Calculated properties

When Sr2Pt3Sn (space group R-3m) is calculated with r2SCAN, the absorption cross section per unit volume of a small sphere in water from 400 to 700 nm is 28 μm²/μm³ and the absorption cross section per unit volume of a small sphere in water from 700 to 1350 nm is 4.6 μm²/μm³.

When orthorhombic Ca<sub>2</sub>Si is calculated with HSE06, the calculated min. direct gap is 0.71 eV. In the lab, it shows a band gap of 0.9 eV (298 K, from conductivity slope or optical absorption edge, not stated which).

We ran r2SCAN+U on Sr<sub>3</sub>Mn<sub>2</sub>GaO<sub>9</sub> (space group P-3m1) and found that its width of the hyperbolic region is 0.00 eV and its mean ε2 over 800–2500 nm (interband only, no Drude term) is 1.1.

We ran r2SCAN on Pt12AgGa3 (space group P4/mmm) and found that its width of the hyperbolic region is 0.00 eV and its mean ε2 over 800–2500 nm (interband only, no Drude term) is 47.

When Au2ZnSiS2Se2 (space group C2) is calculated with r2SCAN, the lowest optical-branch frequency at the BZ center (negative for an imaginary mode) is 41.29 cm^-1.

We ran PBEsol on Ba2H3Br (space group P-3m1) and found that its lowest optical-branch frequency at the BZ center (negative for an imaginary mode) is 70.67 cm^-1, its relative permittivity ε<sub>r</sub> (electronic contribution, averaged over directions) is 4.566 and its mean long-wavelength refractive index is 2.137.

When ordered In<sub>0.5</sub>Al<sub>0.5</sub>P (space group Pmmn) is calculated with BEEF-vdW, the density of electronic states g(E) within roughly 0.2 eV on either side of the Fermi level is 0.479 states/eV per atom.

When Fe<sub>3</sub>Pt<sub>2</sub> (space group I4/mmm) (on the lattice of Fe3Co2) is calculated with PBEsol (remark: doubtful), the net spin moment is 1.27 μB/atom.

When holes in tetragonal TlS (space group I4/mcm) is calculated with HSE06 with spin–orbit coupling, the highest power factor normalised by the relaxation time at room temperature is 3.2 ×10¹⁰ W/(m K² s), the highest power factor normalised by the relaxation time at 600 K is 8.4 ×10¹⁰ W/(m K² s) and the highest power factor normalised by the relaxation time at 900 K is 14 ×10¹⁰ W/(m K² s).

We ran r2SCAN on ordered ZnIn<sub>0.5</sub>Al<sub>0.5</sub> (space group R-3m) and found that its imaginary part of the interband dielectric function at 3 eV is 9.0 and its imaginary part of the interband dielectric function at 5 eV is 1.3.

We ran r2SCAN with HSE06 band edges on a Dy dopant on a Zn site (DyZn) in ZnP<sub>2</sub>S<sub>6</sub> (space group C2/c) and found that its zero-phonon transition energy for hole capture by the q = 0 defect is 1.59 eV, its lattice reorganization energy λ (h⁺ capture, initial q = 0) is 0.67 eV, its ⟨ħω⟩ (h⁺ capture, initial q = 0) is 28 meV, its lower limit on the Huang–Rhys factor for hole capture by a center of charge 0 is 24.1, its classical nonradiative hole-trapping barrier (defect charge 0 before capture) is 0.32 eV and its PL band maximum ħω_max for radiative capture of a VBM hole in charge state 0 is 0.93 eV.

We ran rev-vdW-DF2 on TaS<sub>2</sub> (space group P2<sub>1</sub>/m) and found that its formation energy from the elements is -1.11 eV atom⁻¹. Experiment gives TaS2 (P63/mmc) a formation enthalpy of -354 kJ/mol (powder, Kubaschewski's thermochemical tables).

We ran r2SCAN on LaIrCoO<sub>6</sub> (space group P312) (remark: without LO-TO splitting) and found that its highest Γ-point phonon frequency is 724 cm^-1.

We ran r2SCAN on YZrFe<sub>4</sub>Si<sub>4</sub> (space group P4/mmm) and found that its Y-site V<sub>zz</sub> is 0.21 ×10²¹ V/m², its EFG asymmetry (Y) is 0.00, its Zr-site V<sub>zz</sub> is -1.71 ×10²¹ V/m², its EFG asymmetry (Zr) is 0.00, its magnitude of the Zr quadrupole coupling constant is 7.26 MHz and its highest ν<sub>NQR</sub>(Zr) is 2.18 MHz.

We ran r2SCAN+rVV10 with HSE06 band edges on the Ba vacancy (VBa) in BaAu<sub>2</sub>SnS<sub>4</sub> (space group C222<sub>1</sub>) (in the growth that favours it most) and found that its defect formation energy with E<sub>F</sub> halfway between the VBM and CBM is 0.92 eV.

When Pb<sub>3</sub>LaSe<sub>4</sub> (space group Cmmm) is calculated with MS-B86bl (remark: doubtful: it includes the strain energy of another functional's geometry), the formation energy from the elements is -0.83 eV atom⁻¹.

We ran r2SCAN on tau7-Fe<sub>2</sub>Al<sub>3</sub>Si<sub>3</sub> (at 600 K) (remark: metallic, and in good metals electrons carry most of the heat; the lattice part leaves out scattering by electrons, so may be too high) and found that its lattice thermal conductivity along the a axis within a single 100 nm grain is 1.4 W/(m K), its single-grain lattice thermal conductivity κ<sub>l</sub> (b axis, 100 nm grain) is 1.5 W/(m K) and its grain-interior phonon thermal conductivity parallel to c at 100 nm grain size is 1.6 W/(m K).

When the H interstitial (H<sub>i</sub>) in two-layer pseudowollastonite (CaSiO<sub>3</sub>) (in the growth that favours it most) is calculated with r2SCAN with HSE06 band edges, the E<sub>form</sub> at the VBM (q = +1) is -2.20 eV, the E<sub>form</sub> at the VBM (q = 0) is 2.98 eV and the E<sub>form</sub> at the VBM (q = -1) is 6.27 eV.

We ran r2SCAN shifted to the HSE06 gap on KTaS<sub>5</sub> (space group P2<sub>1</sub>/c) and found that its refractive index at 589 nm normal to the bc plane is 2.52, its index of refraction along c at a wavelength of 589 nm is 2.72 and its index of refraction for b-polarized light (589 nm) is 2.93.

We ran r2SCAN on HgIn (space group R-3m) (remark: without LO-TO splitting) and found that its highest Γ-point phonon frequency is 121 cm^-1.

We ran PBEsol+DMFT on a Ga dopant on a Co site (GaCo) (site 2 of 2) in Co<sub>3</sub>Ni (space group I4/mmm) (1 in 24) and found that its largest persistent d-electron local moment in the paramagnet is 0.971 μ_B and its maximum short-time (τ = 0) d-shell moment is 1.667 μ_B.

When AlSc2In (space group Pmmm) is calculated with MACE-MPA-0 (machine-learned potential), the B<sub>0</sub> is 67 GPa.

We ran BEEF-vdW on NaNbOCl<sub>4</sub> (space group C2) (remark: without LO-TO splitting) and found that its highest Γ-point phonon frequency is 750 cm^-1.

When Cu2ZrSn2S5 (space group C2/m) is calculated with r2SCAN, the ⟨V<sub>Bader</sub>⟩(Cu) is 12.6 Å^3, the ⟨V<sub>Bader</sub>⟩(Zr) is 12.7 Å^3, the ⟨V<sub>Bader</sub>⟩(Sn) is 22.6 Å^3 and the ⟨V<sub>Bader</sub>⟩(S) is 24.6 Å^3.